Computed values

Within DFT (LDA), a Pd_Mo center in wolframite-type MgMoO4 (1 in every 4 substituted) is found to have a net spin magnetic moment per cell of 2 μB and a max. atomic spin moment ms of 0.510 μB. Within DFT-r2SCAN, cubic Sc6CuGaC2 [Fm-3m] (remark: the magnetic order is undecided) is found to have a maximum local moment m_max of 0.15 μB, a μ0M of 0.13 T and a magnitude of the spin polarisation of the Fermi-level density of states of 79 %. Within r²SCAN+rVV10 and r²SCAN, monoclinic Se2S [P21] is found to have a wavenumber of the most intense infrared band of 329 cm⁻¹, an IR intensity of the most intense mode of 61.0 km/mol, a sum of IR intensities of 149 km/mol and a highest longitudinal-optic (LO) polar mode frequency of 352 cm⁻¹. monoclinic K2Co(HPO3)2·2H2O [C2/m] was studied in r²SCAN+U, where its bulk modulus B0 equals 33 GPa. The (110) face of monoclinic Ge2SiS4 [P21/c] (top layer GeS, then S, from the bulk band edges) was studied in DFT-HSE06, where its surface ionisation energy equals 6.2 eV. NiSi on Si(110), with segregated Se was studied in r²SCAN with HSE06 band edges (remark: this method failed its lab check), where its n-type barrier height equals 0.34 eV and its p-type barrier height equals 0.78 eV. monoclinic Zr2V2C3 [Pm] was studied in DFT-r2SCAN, where its bulk modulus B0 equals 210 GPa. Within r²SCAN+rVV10, triclinic KScGe2Br8 [P-1] is found to have a CB effective mass mn* within the layers of 1.3 m_e, a DOS effective mass md* of the conduction band of 3.3 m_e, a 300 K effective density of conduction-band states NC of 1.5e+20 cm⁻³, an energy separation to the next conduction band of 0.10 eV, an effective mass of holes of 3.1 m_e and an effective mass of holes within the layers of 3.1 m_e. Experimentally, unstrained ZnSnP14 (Pnma) has a band gap of 1.6 eV. Within DFT-HSE06, orthorhombic ZnSnP14 [Pnma] (-3% strain applied along the [010] axis) is found to have a theoretical smallest valence-to-conduction band gap at the same k-point of 1.878 eV and a uniaxial stress (+ tensile, − compressive) of -5.853 GPa. Within DFT-r2SCAN, monoclinic Ba2ScNpO6 [C2/m] is found to have a DOS effective mass md* of the conduction band of 2.2 m_e, a 300 K effective density of conduction-band states NC of 8.5e+19 cm⁻³, an energy difference from the first conduction band to the next with the same spin of 0.02 eV, an energy separation to the opposite-spin conduction band minimum of 0.48 eV, an effective mass of holes of 4.4 m_e and a valence band DOS mass of 2.8 m_e. α-La2S3 was studied in r²SCAN with spin–orbit coupling (remark: The undoped crystal's own electrons and holes change the coefficient by 10 μV/K or more up to 10¹⁸ per cm³ at 900 K, and the second set's often at heavier doping and lower temperature too. Those values hang on the gap, and on giving electrons and holes the same relaxation time. r2SCAN usually makes a gap too narrow. HSE06 gives these bands a gap of 1.68 eV), where its intrinsic carrier density at 900 K equals 4.4e+16 cm⁻³. Within r²SCAN with HSE06 band edges, a V_Cu center in orthorhombic Cu2CdSnSe2S2 [Fmm2] is found to have a (0/−1) level relative to the valence band maximum of 0.05 eV and a (0/−1) level's depth below the conduction band minimum of 0.81 eV. A P_Ge center in zinc-blende Si0.5Ge0.5 [F-43m] (alloy in an ordered configuration) was studied in DFT-HSE06, where its defect magnetic moment μ in the q = +1 state equals 0 μB. hexagonal LaAuSi [P-6m2] was studied in DFT-r2SCAN, where its N(EF) including spin-orbit coupling equals 0.72 per eV per atom. Within r²SCAN+rVV10, orthorhombic CsCuPaTe3 [Cmcm] is found to have a minimum Cu–Te interatomic distance of 2.63 angstrom, a minimum Pa–Te interatomic distance of 3.04 angstrom and a minimum Cs–Te interatomic distance of 3.77 angstrom. an AlGaAs2 channel with a Hf2Y2O7 dielectric was studied in dielectric-dependent PBE0 (remark: a learned potential made the glass; this method failed its lab check), where its theoretical gate dielectric bandgap equals 6.184 eV.